First-principles data

| compound | symmetry | system | method | remark | result | experiment |
|---|---|---|---|---|---|---|
| Ag2Sr3Ba2 | C2/m | - | DFT-r2SCAN | - | convex hull distance ΔE_hull 22 meV atom⁻¹; energy of cohesion 2.32 eV atom⁻¹; DOS at the Fermi level 0.76 per eV per atom; Sommerfeld constant without mass enhancement 12.53 mJ/(mol K²); density 4.03 g/cm3 | - |
| Nb9Ta2 | C2/m | - | PBEsol+DMFT | - | electronic specific heat coefficient 40.90 mJ/(mol K²) | - |
| Pt4Ni4Fe | I4/mmm | - | DFT-r2SCAN | - | convex hull distance ΔE_hull 68 meV atom⁻¹; energy of cohesion 5.24 eV atom⁻¹; DOS at the Fermi level 0.67 per eV per atom; Sommerfeld constant without mass enhancement 14.22 mJ/(mol K²); density 15.08 g/cm3; SOC-corrected formation energy -0.126 eV atom⁻¹ | - |
| ZrO2 | Pca21 | - | DFT-r2SCAN | - | mean atomic volume Vat (T = 300 K) 11.51 Å³ per atom; ρ(300 K) 5.92 g/cm3; static-lattice bulk modulus 206 GPa; bulk modulus K at T = 0 K 199 GPa; bulk modulus K at T = 300 K 194 GPa; heat capacity at constant pressure (T = 300 K) 57.3 J/(mol K) | volume 11.28 Å³/atom (diffraction); ZrO2 (P21/c): bulk modulus 187 GPa (single crystal, average of single-crystal elastic constants from Brillouin scattering); ZrO2 (phase not stated): density 6.1 g/cm³ (ceramic, hot isostatically pressed), heat capacity 56.191 J/(mol K) (single crystal, 298.15 K, calorimetry) |
| pyrochlore Lu2Ge2O7 | - | - | PET-MAD corrected by r2SCAN, by thermodynamic integration | - | Tm 1675 K; heat of fusion by a potential corrected by DFT 154 kJ/mol; volume change on melting (DFT-corrected potential) 17.5 % | - |
| Sc4AgGa12 | Im-3m | - | DFT-r2SCAN | - | convex hull distance ΔE_hull 51 meV atom⁻¹; energy of cohesion 3.55 eV atom⁻¹; DOS at the Fermi level 0.43 per eV per atom; Sommerfeld constant without mass enhancement 17.2 mJ/(mol K²); density 6.32 g/cm3 | - |
| BeCd3S4 | I-42m | - | DFT-r2SCAN | - | vibrational entropy at 50 K 36.0 J/(mol K); vibrational entropy at 100 K 89.6 J/(mol K); vibrational entropy at 200 K 180.0 J/(mol K); vibrational entropy at 298 K 247.2 J/(mol K); vibrational entropy at 600 K 377.6 J/(mol K); vibrational entropy at 1000 K 477.6 J/(mol K) | - |
| glassy B0.52N0.21H0.17Si0.1 (1.729 g/cm3) | - | - | r2SCAN+rVV10 | a learned potential made the glass | vibrational entropy at 300 K 1.040 k_B per atom; ZPE 145 meV atom⁻¹ | - |
| CsNa3P4O12·4H2O | Imm2 | - | DFT-r2SCAN | - | CV at 50 K 106 J/(mol K); CV at 100 K 230 J/(mol K); CV at 200 K 387 J/(mol K); CV at 298 K 483 J/(mol K); CV at 600 K 624 J/(mol K); CV at 1000 K 694 J/(mol K) | - |
| Cu4BaSe3 | Cmcm | - | r2SCAN, harmonic | - | ratio of upper to lower edge energy of the lowest-energy phonon gap with the r2SCAN meta-GGA (taken as 1 if gapless) 1.03; r2SCAN ZPE 21.5 meV atom⁻¹; entropy of lattice vibrations at 298 K at the r2SCAN level 348.8 J/(mol K) | - |
| NbSe2 | P63/mmc | on the lattice of CuSe2 | PBEsol+DMFT | - | electronic specific heat coefficient 10.617 mJ/(mol K²) | unstrained NbSe2 (P63/mmc): Sommerfeld coefficient 20.49 mJ/(mol K²) |
| ZnPd2Ti3 | Pmmm | - | DFT-r2SCAN | - | convex hull distance ΔE_hull 45 meV atom⁻¹; energy of cohesion 4.40 eV atom⁻¹; DOS at the Fermi level 0.73 per eV per atom; Sommerfeld constant without mass enhancement 10.32 mJ/(mol K²); density 7.58 g/cm3 | - |
| In2Y2La | P4/mbm | - | DFT-r2SCAN | - | convex hull distance ΔE_hull 90 meV atom⁻¹; energy of cohesion 3.89 eV atom⁻¹; DOS at the Fermi level 0.86 per eV per atom; Sommerfeld constant without mass enhancement 10.20 mJ/(mol K²); density 6.07 g/cm3 | - |
| Ga2Pt2ScLa | P-3m1 | - | DFT-r2SCAN | - | convex hull distance ΔE_hull 0.0 meV atom⁻¹; energy of cohesion 5.32 eV atom⁻¹; DOS at the Fermi level 0.56 per eV per atom; Sommerfeld constant without mass enhancement 7.98 mJ/(mol K²); density 9.90 g/cm3; SOC-corrected formation energy -1.146 eV atom⁻¹ | - |
| Al3ZnCa | I4mm | - | DFT-r2SCAN | - | convex hull distance ΔE_hull 0.0 meV atom⁻¹; energy of cohesion 3.18 eV atom⁻¹; DOS at the Fermi level 0.21 per eV per atom; Sommerfeld constant without mass enhancement 2.45 mJ/(mol K²); density 3.14 g/cm3 | - |
| Au2PdBa8P | P2/m | - | DFT-r2SCAN | - | convex hull distance ΔE_hull 26 meV atom⁻¹; energy of cohesion 3.18 eV atom⁻¹; DOS at the Fermi level 0.71 per eV per atom; Sommerfeld constant without mass enhancement 20.2 mJ/(mol K²); density 4.74 g/cm3; SOC-corrected formation energy -0.629 eV atom⁻¹ | - |